Calculated properties

We ran LDA on stannite Cu2CdSiTe4 (-1.2% biaxial strain in the (110) plane) and found that its calculated smallest direct gap is 0.349 eV.
We ran rMGGAC on InAl5As3Sb3 (P3m1) and found that its calculated smallest direct gap is 1.517 eV.
We ran r²SCAN on MgCdSSe (P3m1) (-1.5% biaxial strain in the (0001) plane, other dimensions held) and found that its calculated smallest direct gap is 1.983 eV.
When AlBP2 (R3m) is calculated with WC, the calculated smallest direct gap is 1.489 eV.
We ran DSH on Sr2In2O5 (I-42m) (on the lattice of Ba2In2O5) and found that its calculated smallest direct gap is 4.181 eV.
We ran HSE03 on the MgCdZnS3(10-10) surface (P63mc) (6.9 Å film) and found that its calculated smallest direct gap is 1.117 eV.
We ran HSE06 on SnGeSc4S8 (R3m) and found that its calculated smallest direct gap is 1.777 eV and its hole mass (harmonic mean over directions) is 0.802 m_e.
When AgAlSnSe4 (I-4) is calculated with BEEF-vdW, the calculated smallest direct gap is 1.126 eV.
When TiPtS4 (P-3m1) is calculated with SCAN, the calculated smallest direct gap is 0.534 eV.
When the (11-20) surface of SrCaCu2P2 (P-3m1) (8.0 Å film) is calculated with PBEsol, the calculated smallest direct gap is 0.712 eV.
We ran rev-vdW-DF2 on PbC2O4 (C2/c) (+1.6% biaxial strain in the (010) plane, other dimensions held) and found that its calculated smallest direct gap is 2.889 eV.
When C2H2N2S2 (Pbca) (at 3 GPa) is calculated with HSE06+D3(BJ) (remark: doubtful: the cells may differ in a second way, such as a distortion that only some of them made, so their differences needn't come from the stated change), the calculated smallest direct gap is 3.735 eV.
We ran r2SCAN+rVV10 on AgCuAl2O4 (P-6m2) (+0.5% biaxial strain in the (0001) plane) and found that its calculated smallest direct gap is 2.305 eV.
When MgLa2SiO6 (C2/m) (on the lattice of MgLa2TiO6) is calculated with r²SCAN, the calculated smallest direct gap is 4.443 eV.
When KSc2NbO6 (C2/m) (on the lattice of KY2NbO6) is calculated with PBEsol, the calculated smallest direct gap is 3.113 eV.
We ran r2SCAN+rVV10 on C5H12S4 (I-4) and found that its calculated smallest direct gap is 4.621 eV.
When Rb4HfS4 (I-42m) is calculated with PBEsol, the calculated smallest direct gap is 2.573 eV.
As measured, CaO (Fm-3m) has a smallest direct gap of 6.88 eV (NaCl type, single crystal, 2 K, direct gap at X point). When lime (CaO) is calculated with N12, the calculated smallest direct gap is 4.024 eV.
We ran HSE06@PBE on GaAl2Sb3 (P3m1) and found that its calculated smallest direct gap is 1.133 eV.
Experimentally, unstrained SiO2 (P42/mnm) has an optical gap of 8.75 eV (single crystal, 290 K, optical absorption threshold). We ran DD-RSH-CAM on SiO2 (Ibam) (-3.6% uniaxial strain along [100], other dimensions held) and found that its calculated smallest direct gap is 11.00 eV.
We ran HSE06+D3 on C20H8N2S4 (P21/c) and found that its calculated smallest direct gap is 2.667 eV.
We ran evGW@r2SCAN on La2NbAsO8 (I-4m2) (-1% biaxial strain in the (100) plane) and found that its calculated smallest direct gap is 7.934 eV.
We ran r²SCAN on the BaLaNO(11-20) surface (R3m) (5.7 Å film) and found that its calculated smallest direct gap is 1.020 eV.
As measured, bulk BaZrN2 (P4/nmm) has a smallest direct gap of 1.99 eV (298 K, diffuse reflectance). We ran HLE17 on the BaZrN2(100) surface (P4/nmm) (10.3 Å film) and found that its calculated smallest direct gap is 1.866 eV.